With r²SCAN, we obtain for monoclinic MgCdAsO4F (C2/c) a ⟨q_Bader⟩(Mg) of 1.78 e, a ⟨q_Bader⟩(Cd) of 1.43 e, a ⟨q_Bader⟩(As) of 2.82 e, a ⟨q_Bader⟩(O) of -1.29 e and a ⟨q_Bader⟩(F) of -0.86 e. With r2SCAN+rVV10, we obtain for non-crystalline Ge–As–Se (46 at.% Ge, 18 at.% As and 36 at.% Se) (remark: a learned potential made the glass) an average Born effective charge of As of -0.51 e, an average Born effective charge of Ge of 1.70 e and an average Born effective charge of Se of -1.87 e. Calculations on orthorhombic CdSr2O3 (Imm2) (+0.8% biaxial strain in the (001) plane) with HSE06 (remark: without LO-TO splitting) yield a highest optical phonon frequency at Γ of 481 cm⁻¹. Calculations on tetragonal Mn2K2RbF7 (I4/mmm) with HSE06 yield an ε∞ of 2.11, a n of 1.45, a birefringence of 0.007, a reflectance in the transparent region below the gap of 0.034 and an electronic part of the polarisability (αel) of 12.4 Å³ per formula unit. With r2SCAN with spin–orbit coupling, we obtain for orthorhombic CoZrGe (Pnma) a Co orbital moment for magnetization along the b axis of 0.064 Bohr magnetons and an orbital contribution to the Co magnetic moment with spins oriented along the a axis of 0.049 Bohr magnetons. Calculations on monoclinic CuAgO2 (C2/m) with r²SCAN yield an atomic volume of 12.0 Å3/atom. Experiment gives CuAgO2 (R-3m) a volume of 12.39 Å³/atom (diffraction). With r²SCAN, we obtain for monoclinic Ga2Au4Y3 (C2/m) a free-carrier plasma energy without interband screening of 4.25 eV, a minimum unscreened plasma energy over polarizations of 3.57 eV, a lowest plasmon frequency of 12.89 eV, a −ε1/ε2 at 633 nm of 0.46, a solar absorptance of an opaque sample of 40 % and a visible light transmittance of a 10 nm film of 36 %. Calculations on triclinic RhPb2F8 (P-1) with r²SCAN yield a distance between the nearest rhodium and fluorine atoms of 1.88 angstrom and a distance between the nearest lead and fluorine atoms of 2.35 angstrom. With rVV10, we obtain for monoclinic C5H5ClIAs (P21/m) (at 1 GPa) a calculated direct band gap of 2.220 eV. Calculations on Cr2FeIr (Immm) with r²SCAN yield a Cr–Cr nearest-neighbor distance of 2.59 angstrom and a distance between the nearest iron and iridium atoms of 2.59 angstrom. With r²SCAN, we obtain for monoclinic ordered RuSb0.5As1.5 (Pm) a wavenumber of the most intense Raman band of 225 cm⁻¹, an area percentage of the strongest Raman peak of 21, a Raman efficiency (strongest line) of 3200 ×10⁻⁹ per cm per sr, a total Raman scattering efficiency of 15000 ×10⁻⁹ per cm per sr and an average electronic dielectric constant of 20.89. Calculations on orthorhombic KRbS (Pnma) with r2SCAN+rVV10 yield an E_f of -1.27 eV per atom. With HSE06, we obtain for Al2Ga2Se3STe2 (Cm) (1 + 1 superlattice) a mean separation ⟨d⟩ between aluminum and its 4 closest neighbors of 2.433 angstrom and a mean separation ⟨d⟩ between gallium and its 4 closest neighbors of 2.471 angstrom. With r²SCAN, we obtain for Sc3Ni2Os4 (I41/amd) a calculated density of 11.98 g/cm3, a ΔE vs. competing phases of 21 meV atom⁻¹, an energy of cohesion of 6.41 eV per atom and a density of states at the Fermi level of 0.72 per eV per atom. Calculations on tetragonal Pb3O4 (P42/mbc) (at 300 K) with r²SCAN yield a median mean free path Λ of thermal energy carriers of 18 nm, a v_median of heat-carrying phonons of 1.7 km s⁻¹ and a median lifetime of heat-carrying phonons of 10 ps. Calculations on tetragonal GaCu5P (P4/mmm) with r²SCAN yield an E_f of -0.08 eV per atom. Calculations on CsNaBaBr4 (P21/m) with r2SCAN+rVV10 yield an energy above hull (E_hull) of 103 meV atom⁻¹, an energy of cohesion of 3.54 eV per atom and a calculated density of 3.83 g/cm3. Calculations on RhCu2Au (P4/mmm) with HSE06 yield a calculated band gap of 0.00 eV. Calculations on a F–Sr defect pair (FO–SrZr) in monoclinic ZrO2 (P21/c) with HSE06 (remark: the host may rearrange around F_O–Sr_Zr(+2); the host may rearrange around Sr_Zr(0)) yield an Eb for F_O^{+} + Sr_Zr^{0} + h⁺ ⇌ (F_O–Sr_Zr)^{2+} (positive if bound) of 0.78 eV. With r2SCAN+rVV10, we obtain for a (110)-oriented surface of tetragonal ordered In0.5Ga0.5Bi (I-42d) (Bi-terminated, with InGa beneath) a surface energy of 0.47 J m⁻². Calculations on Li2AcUF8 (I-4) with r2SCAN+U yield a calculated direct band gap of 2.14 eV and a calculated band gap in the presence of spin-orbit coupling of 1.92 eV. With r2SCAN+rVV10, we obtain for tetragonal Bi4InBa4 (P42/nmc) a distance between the nearest indium and bismuth atoms of 2.93 angstrom and a distance between the nearest barium and indium atoms of 3.48 angstrom. Calculations on monoclinic Ga3Ag7 (C2/m) with r²SCAN (remark: metallic, and in good metals electrons carry most of the heat) yield a bulk modulus divided by modulus of rigidity of 4.53, a vl of 3.60 km s⁻¹, a transverse sound velocity of 1.49 km s⁻¹, a mean acoustic wave velocity of 1.68 km s⁻¹, a T_Debye of 195 K and a minimum lattice contribution to the thermal conductivity of 0.56 W/m-K. With r²SCAN, we obtain for YMnPt6 (P4/mmm) an elastic constant C11 of 274 GPa, an elastic constant C12 of 166 GPa, an elastic constant C13 of 164 GPa, an elastic constant C33 of 280 GPa, an elastic constant C44 of 95.9 GPa and an elastic constant C66 of 91.5 GPa. With HSE06, we obtain for Sr on Hf's site next to Y on Hf's site in monoclinic HfO2 (P21/c) (remark: the host may rearrange around Sr_Hf–Y_Hf(0); the host may rearrange around Sr_Hf(0)) an Eb for neutral defects (positive if bound) of 0.64 eV. With r2SCAN+rVV10, we obtain for C14H15BrN2O2 (C2) a principal component of the electric field gradient at the bromine site of 79.2 ×10²¹ V/m², a η of the EFG at Br of 0.07, an absolute value of the nuclear quadrupole coupling constant of bromine of 591 MHz and a highest Br NQR frequency of 296 MHz. With PET-OMat-S (machine-learned potential), we obtain for trigonal Sn4Ir (P3121) a lowest optical-branch frequency at the BZ center (negative for an imaginary mode) of 56.30 cm⁻¹. With WC, we obtain for tetragonal Fe2YC2 (I4/mmm) a density of states N(E) averaged over approximately EF ± 0.2 eV of 0.515 states/eV per atom. With BEEF-vdW, we obtain for neutral H at an interstitial site (H_i) in monoclinic Hg5CdSTe5 (Cm) (36-atom cell, from the pure elements) (remark: doubtful: it includes the strain energy of another functional's geometry) a defect formation enthalpy ΔHf of 0.86 eV. With HSE06, we obtain for interstitial In diffusion in 3C-SiC (3+ charge state) (remark: this method missed its lab check) an activation energy for 3D migration of 3.70 eV. Calculations on cubic Au7Pd (Fm-3m) with MACE-MPA-0 (machine-learned potential) yield an E_f of -0.04 eV per atom. With r²SCAN, we obtain for KAgBe2F6 (C2/c) an energy above hull (E_hull) of 7 meV atom⁻¹, an energy of cohesion of 4.63 eV per atom and a calculated density of 3.60 g/cm3.